Within r²SCAN+U, K2NiVCl6 (space group R-3) is found to have a maximum on-site magnetic moment of 2.55 Bohr magnetons, a magnetization of 0.25 T and an energy of the lowest non-ferromagnetic order relative to the ferromagnetic state of 6 meV per magnetic atom.

Within linear response in r²SCAN, trigonal Nb$_4$TcSb (space group P3m1) is found to have an EPC constant λ calculated with r2SCAN of 0.59.

hexagonal Zr$_2$SnB$_2$ (space group P$\bar{6}$m2) was studied in a learned potential, at 300 K with vibrations, on a structure that the potential relaxed and DFT didn't, where its V(300 K) from an ML potential including phonons equals 14.97 Å^3/atom.

BaMg2As2 (space group C2/m) was studied in LDA, where its cell volume per atom equals 25.7 Å^3/atom.

In experiments on UNTe (P4/nmm), the volume is 19.16 Å³/atom (diffraction). Within r2SCAN, UNTe (space group P4/nmm) is found to have a cell volume per atom of 21.9 Å^3/atom.

Within PBEsol, fcc ScH$_2$ (remark: doubtful) is found to have a Voigt–Reuss–Hill shear modulus of 69.69 GPa, a Young's modulus (Voigt–Reuss–Hill average) of 170.6 GPa, a second-order elastic constant C$_{11}$ of 175.0 GPa, a second-order elastic constant C$_{12}$ of 66.97 GPa, a ν (Hill average) of 0.224 and a polycrystalline P-wave velocity of 8.147 km/s.

Within PBEsol, a Te$_\text{I}$ center in monoclinic Cd$_2$As$_3$I (space group C2/c) (1/6 substitution) is found to have an a-axis lattice constant of 8.389 Å, a unit-cell parameter b of 9.635 Å, a lattice constant c of 7.861 Å, an average distance from the impurity site to the 2 nearest atoms of 2.847 Å and a relative change in volume per atom of -1.333 %.

Within HSE06, rhombohedral Li$_4$ZnP$_2$ (space group R3m) is found to have a cell volume per atom of 14.1 Å^3/atom.

A two-dimensional (2D) nanosheet of monoclinic Ta$_2$PdS$_6$ (space group C2/m) (number of layers: 1) was studied in LDA, where its energy of cleavage equals 0.32 J/m^2.

ZrCuP (space group Pnma) was studied in PBEsol, where its magnetic moment equals 0.00 μB/atom.

tetragonal ScInN$_2$ (space group I$\bar{4}$2d) was studied in PBEsol, where its optical anisotropy Δn (n$_e$ − n$_o$) equals 0.012.

Within r2SCAN, tetragonal AlTaO$_4$ (space group I4$_1$md) is found to have a Fröhlich electron–LO-phonon coupling constant α for the conduction band of 3.19, a Fröhlich polaron binding energy for electrons of 276.2 meV, a hole Fröhlich coupling constant α of 3.45, an E$_b$ of the large hole polaron of 301.3 meV, a high-frequency dielectric constant ε$_∞$ used in the polaron model of 4.31 and a zero-frequency permittivity ε(0) used in polaron modelling of 29.5.

Within PET-OMat-S (machine-learned potential), trigonal InGaAlP$_3$ (space group P3m1) is found to have a cell volume per atom of 22.6 Å^3/atom.

Within PBEsol, hexagonal RhRu$_3$ (space group P$\bar{6}$m2) is found to have a mass density of 12.61 g/cm^3, a mean nearest-neighbour distance of 2.622 Å, an a-axis lattice constant of 2.689 Å, a lattice constant c of 8.536 Å and a mean bond length between the Rh site and its 12 nearest neighbours of 2.682 Å.

Within r²SCAN+U, rhombohedral Zn$_3$Fe$_2$O$_6$ (space group R3m) is found to have a calculated VBM–CBM gap of 1.99 eV.

A two-dimensional (2D) nanosheet of hexagonal TaSe$_2$ (space group P6$_3$/mmc) (number of layers: 1) was studied in WC (remark: doubtful: it includes the strain energy of another functional's geometry), where its energy of cleavage equals 0.06 J/m^2.